Simulation summary

Formula	Symmetry	System	experiment	Theory	Remark	Result
TiS₂	C2/m	-	TiS2 (P-3m1): band gap = 0.3 eV (give or take 0.1, an indirect gap, at an unstated temperature, by angle-resolved photoemission, on a nearly stoichiometric sample)	r²SCAN	-	computed band-gap energy 0.31 eV
MgZnO2	P4/mmm	at 15 GPa	-	GGA-PBEsol	-	lowest zone-center optical phonon frequency (negative if imaginary) 194.7 cm^-1; directionally averaged lattice thermal conductivity κ_L at 300 K 34.90 W m-1 K-1; phonon thermal conductivity perpendicular to the c-axis at 300 K 35.23 W m-1 K-1; c-axis phonon thermal conductivity κ_ph at T = 300 K 34.25 W m-1 K-1; isotropic average of the lattice thermal conductivity tensor at 300 K in the absence of isotopic disorder 36.56 W m-1 K-1
Na₂Au₂UTe₄	C2/m	-	-	HSE	-	computed band-gap energy 0.84 eV
LiNi(CO₃)(SO₄)	P2₁	-	-	r²SCAN+U	-	V/N 12.0 Å3/atom
RhGe₁₃Si₁₇P	Pm	-	-	r²SCAN	-	first-neighbor distance r(Rh–P) 2.24 angstrom; first-neighbor distance r(Si–P) 2.27 angstrom; first-neighbor distance r(Rh–Si) 2.28 angstrom; d_NN(Si–Si) 2.34 angstrom; first-neighbor distance r(Ge–P) 2.35 angstrom; first-neighbor distance r(Ge–Si) 2.39 angstrom
SrCaIr2	Pmc21	-	-	GGA-PBEsol	-	N(E) within ~0.4 eV of E_F 0.571 states/eV per atom
Cu₂MoTe₄	I4̄2m	-	-	r²SCAN+rVV10 shifted to the HSE06 gap	-	ordinary refractive index at 589 nm 4.12; refractive index along the c axis at 589 nm 4.00
AgSiP	R3m	-	-	r²SCAN	-	static dielectric constant ε_0 12.5
BaPtAuBiSb	P2₁/m	-	-	r²SCAN	-	unit cell dimension a 4.950 angstrom; b-axis length 4.900 angstrom; unit-cell edge length c 10.91 angstrom; density 10.80 g/cm^3; mean NN distance 2.911 angstrom; ∠(a, c) of the conventional cell 91.51 degrees
Sr2ScTaS6	P21/c	-	-	r²SCAN + spin-orbit coupling	The undoped crystal's own electrons and holes change the coefficient by 10 μV/K or more up to 10¹⁸ per cm³ at 900 K, and the second set's often at heavier doping and lower temperature too. Those values hang on the gap, and on giving electrons and holes the same relaxation time. r2SCAN usually makes a gap too narrow. HSE06 gives these bands a gap of 1.62 eV	intrinsic S at 600 K -359 uV/K; intrinsic S at 900 K -417 uV/K
Cs₂CoCrS₄	Fddd	-	-	r²SCAN+rVV10	-	zz component of the Cs electric-field-gradient tensor in its principal axis system -2.22 ×10²¹ V/m²; cesium electric field gradient (EFG) asymmetry parameter 0.75; magnitude of the Cs quadrupole coupling constant 0.184 MHz; highest Cs NQR frequency 0.037 MHz; zz component of the Co electric-field-gradient tensor in its principal axis system 7.08 ×10²¹ V/m²; cobalt electric field gradient (EFG) asymmetry parameter 0.79
Pt₃Ni₅	R3m	no spin	-	DFT-LDA	-	N(E) within ~0.4 eV of E_F 2.149 states/eV per atom